Calculated properties

According to DFT-r2SCAN, Cu3Au-type VIr3 has a highest mode slope of 1.3 cm-1/GPa, a highest mode Gruneisen parameter of 2.43, a least Gruneisen parameter of modes from 50 cm-1 of 2.43 and a bulk modulus of 348 GPa. According to r2SCAN+rVV10, AuCrSnTe5 in P21/m has a volume of 29.7 Å³ per atom. According to DFT-r2SCAN, Sc3Au4In in P4/mmm has an absorption of a small sphere in water (400 to 700 nm) of 21 μm²/μm³ and an absorption of a small sphere in water (700 to 1350 nm) of 7.2 μm²/μm³. At the PET-OMat-S (machine-learned potential) level, BeMg4SSe4 in #160 shows a shear modulus (Hill average) of 17.96 GPa, a Young's modulus (Hill average) of 48.08 GPa, an elastic constant C11 of 75.18 GPa, an elastic constant C12 of 36.53 GPa, an elastic constant C13 of 32.31 GPa and an elastic constant C33 of 97.10 GPa. At the DFT-r2SCAN level, ordered W0.5Mo0.5 in #227 shows a nearest neighbours (W–Mo) of 2.74 Å and a nearest neighbours (W–W) of 2.74 Å. According to DFT-r2SCAN, Na3LiTeO5 in #2 has a bulk over shear modulus of 1.50, a longitudinal sound speed of 5.52 km/s, a transverse sound speed of 3.28 km/s, a mean sound speed of 3.63 km/s, a Debye temperature of 476 K and a minimum lattice thermal conductivity of 1.3 W/(m K). At the DFT-r2SCAN level, ZnGa2Sn in #63 shows an interband ε2 (0.5 eV) of 180, an interband ε2 (0.75 eV) of 131, an interband ε2 (1 eV) of 117, an interband ε2 (1.25 eV) of 88, an interband ε2 (1.5 eV) of 70 and an interband ε2 (2 eV) of 36. According to DFT-r2SCAN, Ru3Pt2 in #12 has a permittivity at 633 nm (ε1) of -30 and a permittivity at 633 nm (ε2) of 44. Measurements on MnGeO3 (R-3) find an ordered moment of 4.6 μB (for Mn, 4.2 K, time-of-flight neutron powder diffraction). At the r2SCAN+rVV10 level, MnGeO3 ilmenite shows a largest atomic moment of 4.09 μB, a magnetisation of 0.00 T and a lead of parallel spins over the best other order of -61 meV per magnetic atom. According to SevenNet-0 (machine-learned potential), LiAgBiAsO6 in #146 has a formation energy of -1.06 eV per atom. According to DFT-HSE06, Rb3AuHCl in #11 has a calculated band gap of 3.18 eV. At the r2SCAN+rVV10 level, LiY2Te3 in #71 shows an electrons per atom (filled shells, Y 4d) of 2.1, an electrons per atom (filled shells, Te 5s) of 1.7, a band centre from the Fermi level (filled shells, Te 5s) of -12.35 eV, an electrons per atom (filled shells, Te 5p) of 4.7 and a band centre from the Fermi level (filled shells, Te 5p) of -3.97 eV.